Calculated properties

ε-gallium(II) selenide by r2SCAN+D4 -> mean atomic volume 24.6 Å^3/atom [measured: volume = 24.14 Å³/atom (diffraction)]
AuPd2In (space group P-3m1) by r2SCAN meta-GGA -> mean atomic volume 17.3 Å^3/atom
Sc2CBr2 (space group R-3m) by r2SCAN+rVV10 -> mean atomic volume 19.9 Å^3/atom
Rb3TiF6 (space group No. 139) by r2SCAN+U -> mean atomic volume 19.3 Å^3/atom
3R-Gd2CBr2 by r2SCAN+rVV10 -> mean atomic volume 24.3 Å^3/atom
β-lithium aluminide (space group No. 227) by r2SCAN meta-GGA -> mean atomic volume 15.9 Å^3/atom
hexagonal cadmium selenide by PET-OMat-S (machine-learned potential) -> mean atomic volume 29.9 Å^3/atom [measured: volume = 28.05 Å³/atom (diffraction)]
Na3SrNiGe (space group No. 164) by r2SCAN meta-GGA -> mean atomic volume 33.2 Å^3/atom
GaSiS (space group No. 164) by HSE06 hybrid DFT -> mean atomic volume 23.1 Å^3/atom
Ba2HfNbO6 (space group No. 123) by r2SCAN+rVV10 -> mean atomic volume 14.1 Å^3/atom
Ba5Mn2Te2F10 (space group No. 166) by r2SCAN meta-GGA -> mean atomic volume 22.7 Å^3/atom
carbon (space group No. 166), -1% biaxial strain in the (0001) plane by GFN1-xTB (tight binding) -> mean atomic volume 8.5 Å^3/atom [measured: unstrained C (Fd-3m): volume = 5.67 Å³/atom (313 K, diffraction)]